First-principles data

compound, symmetry, system, functional, remark, result, expt.
NaYS2, P-3m1, -, DFT-HSE06, -, V/N 23 Å^3/atom, "NaYS2 (R-3m): volume = 22.49 Å³/atom (302 K, diffraction)"
tetragonal Cu₂HgGeS₄(110)/rhombohedral GeSb₂Te₄(0001), -, -, r2SCAN+rVV10 with HSE06 band edges, -, valence band discontinuity ΔEv (positive if higher in the film) -0.792 eV, -
Mg2In6Sn, P-1, -, r2SCAN+rVV10, -, V/N 25 Å^3/atom, -
tetragonal Hg₂La₃, I4/mmm, -, DFT-r2SCAN, -, ε2^inter(3 eV) 7.5; ε2^inter(5 eV) 4.1, -
hexagonal Zn₃CuSc₃Si₂, P-62m, -, DFT-r2SCAN, -, modulus of rigidity 77.4 GPa; Young's modulus E 187 GPa; Poisson's ratio 0.21; crystallographic density Dx 5.15 g/cm³; bulk modulus B 107 GPa; universal anisotropy index A^U 0.23, -
tetragonal Sn₃Ca₅, I4/mcm, -, DFT-r2SCAN, "metallic, and in good metals electrons carry most of the heat", Pugh's ratio B/G 1.38; speed of sound (longitudinal) 4.35 km s⁻¹; transverse acoustic velocity 2.64 km s⁻¹; vm 2.92 km s⁻¹; Debye temperature 274 K; κ_min 0.53 W/m-K, -
tetragonal Au₄Sb, I4/m, -, DFT-r2SCAN, -, plasma frequency ωp 5.59 eV; root-mean-square Fermi velocity 9.56 ×10⁵ m/s; electrical resistivity times electron MFP 15.7 ×10⁻¹⁶ Ω m²; lowest free-carrier plasma energy 5.57 eV; largest principal value of ωp 5.62 eV; ρλ product along the best axis 15.1 ×10⁻¹⁶ Ω m², -
trigonal Tl₃BiAs₂O₈, P-3m1, -, DFT-r2SCAN, -, V/N 17 Å^3/atom, -
orthorhombic BeYCsTe₃, Cmcm, -, r2SCAN+rVV10, -, E above hull 24 meV atom⁻¹; energy of cohesion 4.00 eV/atom; crystallographic density Dx 4.90 g/cm³; ΔEf with SOC -1.236 eV/atom, -
(001)-oriented tetragonal La₂Sb surface, I4/mmm, "La-terminated, with Sb beneath", r2SCAN+rVV10, -, azimuthally averaged tensile surface stress 0.4 N/m, -
tetragonal AlGa₂Sc₂, P4/mbm, -, DFT-r2SCAN, -, E_f -0.7 eV/atom, -
tetragonal TiZrBa₂N₄, P4mm, -, HSE06 + SOC, -, undoped conductivity σ divided by scattering time τ at 900 K 0.00012 ×10¹⁸ per Ω m s, -
Y4MgGa12, Im-3m, -, DFT-r2SCAN, -, B0 75 GPa, -
tetragonal SnGa₂MgN₄, I-42m, -, DFT-r2SCAN, -, magnetic moment 0.0 μB/atom, -
tetragonal dicalcium manganate, I4₁/acd, -, r2SCAN+U, -, E_f -2.8 eV/atom, -
trigonal K₃CmSb₂O₆, P-3m1, -, DFT-r2SCAN, -, E above hull 0.0 meV atom⁻¹; energy of cohesion 4.47 eV/atom; crystallographic density Dx 5.02 g/cm³; total moment μ_tot 0.00 μB per formula unit; ΔEf with SOC -2.087 eV/atom, -
orthorhombic SnBa₂Se₃F₂, Pnma, -, r2SCAN+rVV10, -, n-type DOS effective mass 1.2 m0; 300 K effective density of conduction-band states NC 3.3e+19 per cm³; energy separation to the next conduction band 0.00 eV; effective hole mass 1.4 m0; valence band DOS mass 2.5 m0; effective density of states in the valence band at room temperature 1e+20 per cm³, -
cubic PdRbF₃, Pm-3m, -, DFT-r2SCAN, -, highest phonon frequency ω_max 488 cm^-1; highest long-wavelength LO phonon frequency ωLO 488 cm^-1; average phonon frequency 191 cm^-1; Debye temp. (from avg. phonon frequency) 366 K; largest phonon band gap 103 cm^-1; zero-point vibrational energy 35.5 meV atom⁻¹, -
alpha-O, C2/m, -, HSE06+D3(BJ), -, highest spin magnetic moment among all atomic sites 0.645 Bohr magnetons, -
monoclinic TiCrLaCaO₆, Pc, -, r2SCAN+U and HSE06, -, maximum polar LO phonon wavenumber 766 cm^-1, -
monoclinic Cu₈Pt₃, C2/m, -, DFT-r2SCAN, -, Pt 5d projected DOS at the Fermi level (states/eV per Pt atom) 0.30; Cu 3d projected DOS at the Fermi level (states/eV per Cu atom) 0.12, -
KLuS2, R-3m, "(10-11) surface, ending in half a plane of K over S", DFT-r2SCAN, -, outward relaxation of surface K atoms relative to the slab center 0.19 Å, -
monoclinic Zn₂TlCsCl₆, C2/c, -, r2SCAN+rVV10, -, number of electrons in occupied 5p states per Cs atom 6.0; occupied Cs 5p band center relative to the valence band maximum -6.73 eV; number of electrons in occupied 6s states per Tl atom 2.0; occupied Tl 6s band center relative to the valence band maximum -2.79 eV; number of electrons in occupied 6p states per Tl atom 0.7; number of electrons in occupied 3d states per Zn atom 10, -
Ta₂O₅-doped TiO₂ glass (5.8 mol% Ta₂O₅), -, -, r2SCAN+rVV10, a learned potential made the glass; this method failed its lab check; its conductivities tend to be low, kAF (T = 300 K) 1.09 W/m-K; thermal diffusivity at room temperature 0.418 mm²/s, -